Calculated properties

r2SCAN predicts that terbium oxysulfide (#164) (at 600 K) has a cubic forces at classical thermal displacements percent of harmonic of 20, a four phonon percent of heat carrying phonons scattering of 8 and a tunnelling percent of conductivity of 2.
r2SCAN predicts that In4Ba3O9(01-12) (#155) (BaO-terminated, with O beneath, from the bulk band edges) has a surface electron affinity of 2.08 eV.
r2SCAN gives Hf3Ru4Zn (R-3m) (+3% biaxial strain in the (0001) plane, other dimensions held) a density of states within about 0.2 eV of the Fermi level of 0.491 states/eV per atom and a mean in-plane stress, positive in tension of 12.09 GPa.
HSE12s gives Al6Cu5Ni(010) (#65) (12.3 Å film) a calculated band gap of 0.00 eV.
HSE06 gives dirhodium trisulfide (#148) a calculated least direct gap of 0.95 eV, a calculated band gap with spin-orbit coupling of 0.73 eV and a calculated least direct gap with spin-orbit coupling of 0.92 eV. Measurements on Rh2S3 (Pbcn) find a band gap of 0.8 eV (300 K, thermal activation). Measurements on Rh2S3 (orthorhombic, Pbcn) find a band gap of 0.8 eV (thermal gap).
HSE06 gives InLaMgSr(110) (#216) (14.0 Å film) a calculated band gap of 0.00 eV.
r²SCAN+U gives VCr2AlO6 (#146) (at 300 K) a frequency below which heat is carried in 100 nm grains (50%) of 153 cm-1 and a frequency below which heat is carried in 100 nm grains (90%) of 294 cm-1.
r2SCAN gives SrGa2Se4O12 (#2) an elastic constant (C45) of 6.3 GPa, an elastic constant (C46) of 0.1 GPa and an elastic constant (C56) of 4.3 GPa.
PBEsol+DMFT predicts that CoCrP(010) (#62) (5.2 Å film) has a largest lasting moment of a d shell in the paramagnet of 3.459 μB and a largest instantaneous moment of a d shell of 3.704 μB.
r2SCAN gives Sc5Si3 on CdTe(001) an interface energy of -0.24 J/m².
r2SCAN predicts that Al9Ag4Sr (#140) has an interband ε2 (0.5 eV) of 135, an interband ε2 (0.75 eV) of 85, an interband ε2 (1 eV) of 58, an interband ε2 (1.25 eV) of 44, an interband ε2 (1.5 eV) of 34 and an interband ε2 (2 eV) of 25.
r2SCAN predicts that Zr2Ga (I4/mcm) has a mean linear thermal expansion (1000 K) of 10.2 ppm/K.